Computed values

- Ag3 Cs2 Na1 Rb2 S4 (space group Fmm2), on the lattice of Cs2Rb2K3NaS4: HSEsol theoretical smallest valence-to-conduction band gap at the same k-point 1.718 eV
- InGa4AlP6 (space group P3m1): SG4 theoretical smallest valence-to-conduction band gap at the same k-point 1.216 eV
- Mg3 Te5 Zn2 (space group Cm): DFT-HSE06 theoretical smallest valence-to-conduction band gap at the same k-point 2.797 eV
- wolframite-type MgWO4 (space group P2/c), -0.5% biaxial strain in the (001) plane: GW (G₀W₀@r2SCAN) theoretical smallest valence-to-conduction band gap at the same k-point 5.453 eV [measured: MgWO4 (P2/c): optical gap 4.17 eV (at an unstated temperature, by ultraviolet–visible spectroscopy, on a sample made by solid-state reaction)]
- Ti2SnPtSe8 (space group C2/m): r2SCAN+D3(BJ) theoretical smallest valence-to-conduction band gap at the same k-point 0.510 eV
- Ge2 Se3 Sr1 (space group Immm), on the lattice of SrSn2Se3: LDA (VWN) theoretical smallest valence-to-conduction band gap at the same k-point 1.243 eV
- C6H6N2O2Te (space group P-1), +2% biaxial strain in the (001) plane: rVV10 theoretical smallest valence-to-conduction band gap at the same k-point 2.124 eV
- chalcopyrite MgSiP2 (space group I-42d), +3% uniaxial strain along [100]: GLLB-SC theoretical smallest valence-to-conduction band gap at the same k-point 2.294 eV [measured: unstrained MgSiP2 (chalcopyrite, I-42d): band gap 2.34 eV (UV-vis-NIR transmittance)]
- Ge2 In1 O7 Y1 (space group C2), +2% biaxial strain in the (001) plane: DFT-PBEsol theoretical smallest valence-to-conduction band gap at the same k-point 2.744 eV
- Ca2 O7 V2 (space group C2/m): DFT-r2SCAN theoretical smallest valence-to-conduction band gap at the same k-point 3.724 eV [measured: Ca2 O7 V2 (P-1): band gap 2.67 eV (powder, UV-visible absorption edge)]
- LaAlO3 (space group P21/m): DFT-PBEsol theoretical smallest valence-to-conduction band gap at the same k-point 4.319 eV [measured: LaAlO3 (R-3c): band gap 5.6 eV (single crystal, optical measurement)]
- Ag2ZnGa2S5 (space group Cm), -1.5% biaxial strain in the (001) plane: PBEsol+D3(BJ) theoretical smallest valence-to-conduction band gap at the same k-point 0.515 eV
- HgMoO4 (space group C2/c), +1.2% biaxial strain in the (100) plane: DFT-HSE06 theoretical smallest valence-to-conduction band gap at the same k-point 3.892 eV
- C32H34N2O2S2 (space group P-1), at 4.5 GPa: mTASK theoretical smallest valence-to-conduction band gap at the same k-point 1.301 eV
- Ag2HfWO6 (space group R-3): r2SCAN+D3(BJ) theoretical smallest valence-to-conduction band gap at the same k-point 2.038 eV
- Cs4 Hg1 P2 (space group R-3m): DFT-HSE06 theoretical smallest valence-to-conduction band gap at the same k-point 1.645 eV